compound & space group & case & method & remark & result & measured \\
\hline
Ca2CrRuO6 & P21/c & 99Ru Mössbauer spectrum & r²SCAN & - & Ru Mössbauer shift δ (w.r.t. Ru metal) 0.00 mm/s; nuclear quadrupole coupling constant of ruthenium -0.08 mm/s; electric field gradient V$_{zz}$ at Ru -1.04 ×10²¹ V/m²; EFG asymmetry parameter η at the Ru site 0.33 & - \\
Y$_2$AsP & R$\bar{3}$m, rhombohedral & - & r²SCAN & metallic, and in good metals electrons carry most of the heat & bulk modulus divided by modulus of rigidity 1.41; v$_l$ 5.80 km/s; transverse acoustic velocity 3.50 km/s; Debye-averaged speed of sound 3.87 km/s; θ$_D$ 400 K; minimum phonon thermal conductivity 0.86 W/(m K) & - \\
ZrRh2 & P63/mmc & - & r²SCAN & - & ε$_2$^inter(0.5 eV) 40; ε$_2$^inter(0.75 eV) 28; ε$_2$^inter(1 eV) 22; ε$_2$^inter(1.25 eV) 23; ε$_2$^inter(1.5 eV) 22; ε$_2$^inter(2 eV) 33 & - \\
AgAsSe$_2$ & R$\bar{3}$m, rhombohedral & n-type carriers & HSE06+SOC & - & maximum S²σ/τ at 300 K for abs(S) ≥ 100 μV/K 24 ×10¹⁰ W/(m K² s) & - \\
GaZn$_2$CaSi & I$\bar{4}$m2, tetragonal & - & r²SCAN & - & stiffness coefficient c$_{11}$ 104 GPa; stiffness coefficient c$_{12}$ 47.6 GPa; stiffness coefficient c$_{13}$ 45.2 GPa; stiffness coefficient c$_{33}$ 145 GPa; stiffness coefficient c$_{44}$ 32.2 GPa; stiffness coefficient c$_{66}$ 43.8 GPa & - \\
AlMgCa$_3$ & Cmcm, orthorhombic & - & r²SCAN & - & theoretical band gap 0.00 eV & - \\
Al$_5$NiCa & P4/mmm, tetragonal & - & r²SCAN & - & V/N 17.2 Å^3/atom & - \\
Al$_2$CuNi$_3$ & P3m1, trigonal & - & EAM (force field) & doubtful: it relaxed to a cell whose proportions differ from the given one's by over 8% & lowest optical-branch frequency at the BZ center (negative for an imaginary mode) 50.58 cm^-1 & - \\
Al$_2$CuPt$_2$ & P3m1, trigonal & - & GGA-PBEsol & - & lowest optical-branch frequency at the BZ center (negative for an imaginary mode) 104.8 cm^-1; phonon-limited basal-plane resistivity at 300 K 11.81 μΩ cm; phonon contribution to the c-axis resistivity at 300 K 31.34 μΩ cm; total EPC strength λ 0.529; electron mean free path (EMFP) at 300 K 7.192 nm & - \\
NiWHf$_2$ & P4/mmm, tetragonal & - & r²SCAN & - & Hf 5d projected DOS at the Fermi level (states/eV per Hf atom) 0.59; W 5d projected DOS at the Fermi level (states/eV per W atom) 0.95; Ni 3d projected DOS at the Fermi level (states/eV per Ni atom) 0.50 & - \\
Mg2Pb & Fm-3m & - & vdW-DF-cx & - & compression modulus 38 GPa & bulk modulus = 38.6 GPa (Voigt average from measured stiffnesses) \\
La$_2$TeO$_6$ & P2$_1$/c, monoclinic & - & HSE & - & theoretical direct gap E$_g$^dir 5.49 eV; theoretical band gap with SOC 5.38 eV; theoretical minimum vertical band gap in the presence of SOC 5.49 eV & La2TeO6 (P212121): optical gap = 4.3 eV (roughly, at an unstated temperature, from a diffuse-reflectance Tauc plot, on a powder) \\
TlSe-type GaInSe$_2$ & - & - & r2SCAN+SOC & The undoped crystal's own electrons and holes change the coefficient by 10 μV/K or more up to 10²⁰ per cm³ at 300 K, up to 10²⁰ at 600 K and up to 10²⁰ at 900 K, and the second set's often at heavier doping and lower temperature too. Those values hang on the overlap, and on giving electrons and holes the same relaxation time. r2SCAN can close a real gap. HSE06 gives these bands a gap of 0.10 eV & intrinsic σ/τ at 300 K 3.8 ×10¹⁸ per Ω m s; intrinsic σ/τ at 600 K 6.5 ×10¹⁸ per Ω m s; intrinsic σ/τ at 900 K 9.7 ×10¹⁸ per Ω m s & - \\
Y$_3$NaF$_{10}$ & Fm$\bar{3}$m, cubic & - & r²SCAN & - & theoretical direct gap E$_g$^dir 7.25 eV & - \\
SiO2 & C2221 & electrons & r2SCAN+SOC & - & maximum power factor divided by relaxation time at 300 K 3.1 ×10¹⁰ W/(m K² s); maximum power factor divided by relaxation time at 600 K 8.6 ×10¹⁰ W/(m K² s); maximum power factor divided by relaxation time at 900 K 16 ×10¹⁰ W/(m K² s) & - \\
PtAc$_3$O$_6$ & P2/m, monoclinic & - & HSE & - & theoretical direct gap E$_g$^dir 1.64 eV & - \\
PaLiKTe$_3$ & Cmcm, orthorhombic & - & r2SCAN+rVV10 & - & conduction-band density-of-states effective mass 9.5 m0; conduction band effective density of states N$_c$ at 300 K 7.3e+20 cm⁻³; ΔE to next CB (same spin) 0.00 eV; effective hole mass for density of states calculations 28 m0; VB effective density of states at 300 K 3.7e+21 cm⁻³; splitting between the top valence band and the next same-spin band 0.00 eV & - \\
LiSr$_2$CN$_2$Br$_3$ & Fd$\bar{3}$m, cubic & $\mathrm{Li_{Sr}}$ center, at the chemical potential limit most favorable to the defect & r2SCAN with HSE06 band edges & further charges may be stable & ΔH$_f$ (E$_F$ = E$_{VBM}$ + E$_g$/2) 1.21 eV & - \\
SnBeCu$_2$S$_4$ & I$\bar{4}$2m, tetragonal & $\mathrm{Sb_{Sn}}$ center, at the chemical potential limit most favorable to the defect & r2SCAN with HSE06 band edges & - & ΔH$_f$ (E$_F$ = E$_{VBM}$ + E$_g$/2) 0.94 eV & - \\
Sc2TiCoPd8 & P4/mmm & j: 0.5, double counting: fixed, bands: pbesol, kelvin: 600 & PBEsol+DMFT at 600 K with J = 0.5 eV and a fixed double counting & - & DMFT magnetic-ion character of the band-edge states (lesser of the two edge values, 0 if there is no gap or a broad band defines it) 0.00 % & - \\
Hf$_2$K$_2$S$_5$ & C2/c, monoclinic & - & r2SCAN+rVV10 & - & V/N 25.8 Å^3/atom & - \\
KSrAs & Pnma & - & r2SCAN+rVV10 & - & energy above the ground-state hull 0.0 meV per atom; atomization energy per atom 2.99 eV atom⁻¹; mass density 3.35 g/cm3 & - \\
La$_2$Sr$_2$O$_5$ & Cmce, orthorhombic & - & GGA-PBEsol & - & lowest optical-branch frequency at the BZ center (negative for an imaginary mode) 61.53 cm^-1 & - \\
pyrite-type SiP$_2$ & - & $\mathrm{V_{Si}}^{0}$ center, in the silicon-rich limit & r²SCAN & ends as P on Si's site beside a vacancy of P & unrelaxed E$_{form}$ 3.31 eV & - \\
Al2GeS & I-42d & electrons & r2SCAN+SOC & - & maximum power factor divided by relaxation time at 300 K 5.3 ×10¹⁰ W/(m K² s); maximum power factor divided by relaxation time at 600 K 18 ×10¹⁰ W/(m K² s); maximum power factor divided by relaxation time at 900 K 35 ×10¹⁰ W/(m K² s) & - \\
GaMn$_4$SiC$_2$ & P$\bar{6}$m2, hexagonal & - & r²SCAN & - & V/N 10.8 Å^3/atom & - \\
Bi2TeSe2 & R3m & - & HSE06+SOC & - & Seebeck coefficient α at 300 K without doping -35 μV K⁻¹ & - \\
Fe2NiIr & I4/mmm & - & r²SCAN & - & plasma frequency 4.27 eV; root mean square (RMS) electron velocity on the Fermi surface 3.79 ×10⁵ m/s; resistivity–mean free path product (ρλ) 10.7 ×10⁻¹⁶ Ω m²; ω$_p$,min 3.42 eV; maximum plasma energy ħω_p 5.58 eV; ρ$_{0λ}$ along the best axis 6.30 ×10⁻¹⁶ Ω m² & - \\
Li2BC9 & Amm2 & - & r²SCAN & - & mass density 2.15 g/cm3; energy above the convex hull of competing phases 5 meV per atom; atomization energy per atom 6.61 eV atom⁻¹; density of states at the Fermi energy 0.13 per eV per atom & - \\
B-Ta2O5 & C2/c & C on Ta's site & r2SCAN with HSE06 band edges & - & full width at half maximum of the emission band at 300 K for electron capture at charge 0 0.76 eV & - \\
orthorhombic Mo$_3$Sc$_2$O$_{12}$ & - & $\mathrm{N_{O}}$ center, 8d site (0.03, 0.32, 0.42), growth conditions most favorable to the defect & r2SCAN with HSE06 band edges & - & ΔH$_f$ (E$_F$ = E$_{VBM}$ + E$_g$/2) 3.52 eV & - \\
Li3Fe2O6 & C2/m & - & r2SCAN+U & - & theoretical band gap 0.00 eV & - \\